Formula; Space group; System; Theory; Result; experiment
HfZrSi2O8; I-4m2; -; LDA; "calculated width of the largest electronic gap close to E_F 4.578 eV; calculated energy of the lowest unoccupied state relative to the highest occupied state 4.578 eV"; -
YAlO3; R32; Sn substituting for Al, 1 in 8; r2SCAN; "calculated width of the largest electronic gap close to E_F 2.370 eV; calculated energy of the lowest unoccupied state relative to the highest occupied state 0.611 eV"; -
ordered MoS1.5Se0.5; Pm, #6; neutral v_S (site 1 of 3), 36-atom cell; rVV10; "calculated width of the largest electronic gap close to E_F 0.447 eV; calculated energy of the lowest unoccupied state relative to the highest occupied state 0.447 eV"; MoS1.5Se0.5 (alloy, P63/mmc): optical gap = 1.79 eV (1 layer, photoluminescence)
CdSnMoO6; P312; -; HSE06@PBE; "calculated width of the largest electronic gap close to E_F 3.573 eV; calculated energy of the lowest unoccupied state relative to the highest occupied state 3.573 eV"; -
ordered Ge0.25Si0.75; Pmma, #51; neutral Ge_i, 32-atom cell; LDA; "calculated width of the largest electronic gap close to E_F 0.215 eV; calculated energy of the lowest unoccupied state relative to the highest occupied state 0.000 eV"; -
O4Sn3Zn; P-1, #2; neutral v_Sn (site 3 of 3), 32-atom cell; HSE06; "calculated width of the largest electronic gap close to E_F 1.403 eV; calculated energy of the lowest unoccupied state relative to the highest occupied state 0.411 eV"; -
GeN4Si2; Pm, #6; Sn_Si (site 4 of 4), 1 in 8; PBE0@PBE; "calculated width of the largest electronic gap close to E_F 5.133 eV; calculated energy of the lowest unoccupied state relative to the highest occupied state 5.133 eV"; -
SSeW; P-3m1, #164; under +1.5% of biaxial strain in the (0001) plane (on the ordered crystal's own axes); PBE; "calculated width of the largest electronic gap close to E_F 0.702 eV; calculated energy of the lowest unoccupied state relative to the highest occupied state 0.702 eV"; SSeW (P3m1): optical gap = 1.89 eV (film, 1 layer, 4 K, reflectance contrast and photoluminescence)
ordered Sn0.5Si0.5O2; Cmmm, #65; neutral v_O (4-fold site), 24-atom cell; PBEsol; "calculated width of the largest electronic gap close to E_F 2.258 eV; calculated energy of the lowest unoccupied state relative to the highest occupied state 2.258 eV"; -
GeMg3O8SiZn; P3m1, #156; -; PBE0@PBE; "calculated width of the largest electronic gap close to E_F 6.139 eV; calculated energy of the lowest unoccupied state relative to the highest occupied state 6.139 eV"; -
AsGa2In2P3; R3m, #160; Ge_P (site 1 of 3), 8.33% Ge; r²SCANh; "calculated width of the largest electronic gap close to E_F 0.603 eV; calculated energy of the lowest unoccupied state relative to the highest occupied state 0.000 eV"; -
GeO6Si2; C2, #5; neutral v_Ge, 36-atom cell; HSE06@PBE; "calculated width of the largest electronic gap close to E_F 3.510 eV; calculated energy of the lowest unoccupied state relative to the highest occupied state 1.030 eV; net spin magnetization integrated over the cell 4 μB; max. atomic spin moment m_s 0.536 μB"; -
Al2MgO4; R3m, #160; Ge_Al (6-fold site), 12.5% Ge; PBEsol; "calculated width of the largest electronic gap close to E_F 2.596 eV; calculated energy of the lowest unoccupied state relative to the highest occupied state 0.000 eV"; -
MgNb2O6; P-42_1m, #113; -; revPBE; "calculated width of the largest electronic gap close to E_F 2.506 eV; calculated energy of the lowest unoccupied state relative to the highest occupied state 2.506 eV"; MgNb2O6 (Pbcn): optical gap = 4.2 eV (single crystal, 15 K, optical absorption edge)
ordered GaP0.4As0.6; Cm, #8; neutral Ga_P, 30-atom cell; LDA; "calculated width of the largest electronic gap close to E_F 0.367 eV; calculated energy of the lowest unoccupied state relative to the highest occupied state 0.000 eV"; undoped GaP0.4As0.6 (alloy, F-43m): band gap = 1.91 eV (300 K)
HfO8TiZr2; Pm, #6; neutral v_O (site 4 of 8), 24-atom cell; HSE06; "calculated width of the largest electronic gap close to E_F 2.597 eV; calculated energy of the lowest unoccupied state relative to the highest occupied state 1.103 eV"; -